formula & symmetry & system & experimental value & method & remark & result \\
\hline
monoclinic Cs3Lu2Ge3TaTeO16 & Cm & - & - & r2SCANh & - & electronic contribution to the dielectric constant 2.49; frequency of the softest optical mode at the Brillouin-zone center 33 cm-1; highest zone-centre vibrational frequency including the LO shift 892 cm-1 \\
R-3c LaAlO3(10-14) on R-3m SrCN2(01-12) & - & - & - & r2SCAN+rVV10 & - & work per unit area to separate the interface into two free surfaces 1.38 J/m²; shortest distance across the interface 2.34 Å; interface dipole barrier 1.02 eV \\
orthorhombic HfIn3 & Fmmm & - & - & rev-vdW-DF2 & - & density of states N(E) averaged over approximately EF ± 0.4 eV 0.373 states/eV per atom \\
SnSb3 & Pmm2 & - & - & HSE06 & - & theoretical Eg 0.00 eV \\
RbAcMnSe3 & P21/m & - & - & r2SCAN+rVV10 & - & atomic volume 34.2 A^3/atom \\
La6Sb4O12Te3 & Fd-3m & - & - & r2SCAN & - & rms atomic displacement of lanthanum per Cartesian direction at 0 K 0.034 Å; rms atomic displacement of antimony per Cartesian direction at 0 K 0.035 Å; rms atomic displacement of oxygen per Cartesian direction at 0 K 0.059 Å; rms atomic displacement of tellurium per Cartesian direction at 0 K 0.042 Å \\
tetragonal UNi2P2 & I4/mmm & - & - & r2SCAN & - & barycentre of the filled part of the P 3p band referenced to the Fermi energy -4.97 eV \\
PdSn & Pnma & - & volume 18.74 Å³/atom (diffraction) & r2SCAN & - & atomic volume 19.5 A^3/atom \\
rhombohedral palladium trifluoride & R-3c & - & - & r2SCAN & - & occupation n_4d per Pd atom 7.9; barycentre of the filled part of the Pd 4d band referenced to the Fermi energy -3.46 eV; occupation n_2p per F atom 5.5; barycentre of the filled part of the F 2p band referenced to the Fermi energy -4.55 eV \\
a-HfTiO4 deposited on GaN & - & - & - & r2SCAN with hybrid band edges & a learned potential made the glass; this method failed a lab check: barrier for electrons & conduction-band offset ΔEc (HfTiO4 relative to GaN) 1.15 eV \\
orthorhombic Hf12Os9Ag5 & Cmmm & - & - & r2SCAN & - & magnetization M 0.00 μ_B/atom \\
monoclinic K2LaPrS4 & P2/m & - & - & r2SCAN+rVV10 & 4f levels left out & theoretical minimum direct energy gap 2.73 eV \\
BaMgGa2Al & I-4m2 & - & - & r2SCAN & - & electronic DOS at the Fermi energy 0.34 per eV per atom \\
tetragonal Li3PaO4 & I4/mmm & - & - & r2SCAN shifted to the HSE06 gap & - & direct optical absorption onset E_onset at 1 μm⁻¹ 5.68 eV; theoretical E_onset − Eg 0.66 eV; direct optical absorption onset E_onset at 10 μm⁻¹ 5.93 eV; direct-transition absorption coefficient α(589 nm) 0.00 per μm; ideal solar cell efficiency η (thickness L = 0.5 μm, direct absorption) 0.0 % \\
perovskite potassium zinc fluoride & Pm-3m & - & - & r2SCAN & - & rms atomic displacement of potassium per Cartesian direction at 298 K 0.118 Å; rms atomic displacement of zinc per Cartesian direction at 298 K 0.077 Å; rms atomic displacement of fluorine per Cartesian direction at 298 K 0.123 Å \\
RbMn(CO3)2 & P-1 & - & - & HSE06 & - & theoretical Eg 2.98 eV \\
tetragonal RbAs4F13 & I-4 & - & - & r2SCAN & - & occupation n_4p per Rb atom 6.0; VBM-referenced center of mass of the occupied Rb 4p partial DOS -7.52 eV; occupation n_4s per As atom 1.6; VBM-referenced center of mass of the occupied As 4s partial DOS -5.96 eV; occupation n_4p per As atom 1.3; VBM-referenced center of mass of the occupied As 4p partial DOS -3.73 eV \\
WZ gallium arsenide & - & native As interstitial & - & HSE06 & - & E(+/0) - E_VBM 0.50 eV; E_CBM - E(+/0) 0.85 eV; E(0/−) - E_VBM 0.99 eV; E_CBM - E(0/−) 0.35 eV \\
Al2CO & Pna21 & - & - & r2SCAN & - & average vibrational frequency of the aluminum atoms 385 cm-1; average vibrational frequency of the carbon atoms 695 cm-1; average vibrational frequency of the oxygen atoms 441 cm-1 \\
tetragonal LaIrCuSi2 & I-4m2 & - & - & r2SCAN & - & ε1 at 633 nm 0.52; ε2 at 633 nm 12 \\
Ba2GdNbO6 & I4/m & - & - & PBE0 & - & magnetization M 0.70 μ_B/atom \\
CoNb2Se6 & C2/m & - & - & r2SCAN+rVV10 & - & Bader volume averaged over Co sites 13.2 Å3; Bader volume averaged over Nb sites 13.1 Å3; Bader volume averaged over Se sites 26.2 Å3 \\
tetragonal Sc5InAl4 & P4/mmm & - & - & r2SCAN & metallic, and in good metals electrons carry most of the heat & B/G ratio 1.97; longitudinal acoustic velocity 5.96 km/s; transverse speed of sound 3.28 km/s; average sound velocity 3.66 km/s; Debye temperature (ΘD) 402 K; minimum lattice thermal conductivity 0.95 W/(m K) \\
CsRe(PO4)2 & P-3 & - & - & r2SCAN & - & unsigned on-site spin magnetic moment (Re, w/ SOC) 0.89 μB \\
GaS monolayer supported on Cu (110) & - & - & - & r2SCAN+rVV10 with HSE06 band edges & this method failed a lab check: a barrier's change between two contacts, against spectra & electron injection barrier 0.518 eV; hole injection barrier 2.76 eV \\
KCdSb & P4/nmm & In on Cd's site & - & r2SCAN+rVV10 with HSE06 band edges & further charges may be stable & E(+/0) - E_VBM 0.36 eV; E_CBM - E(+/0) 0.01 eV \\
tetragonal rubidium tetrafluoroferrate(III) & P4/mbm & - & - & r2SCAN+U shifted to the HSE06 gap & - & no(589 nm) 1.53; refractive index along the c axis at 589 nm 1.55 \\
usovite (Ba2CaMgAl2F14) & - & - & - & r2SCAN & - & clamped-ion permittivity ε∞ computed with the r2SCAN functional 2.19 \\
monoclinic Bi2FeO(SeO3)2Cl3 & P21/m & - & - & r2SCAN+U+rVV10 & - & B/G ratio 1.97; longitudinal acoustic velocity 3.79 km/s; transverse speed of sound 2.08 km/s; average sound velocity 2.32 km/s; Debye temperature (ΘD) 271 K; minimum lattice thermal conductivity 0.68 W/(m K) \\
monoclinic LiTl2NpCl6 & P21/c & - & - & r2SCAN+U & - & μ_Np 3.69 μB \\
rhombohedral SrSn4(PO4)6 & R-3 & - & - & r2SCAN & - & electron Fröhlich parameter αe 3.12; conduction-band polaron binding energy 172 meV; effective mass of the electron polaron 1.1 m_e; averaged LO-phonon energy ELO 53 meV \\
tetragonal AgZnVO4 & I-4 & - & - & GW (G0W0 from r2SCAN) & - & theoretical Eg 4.18 eV \\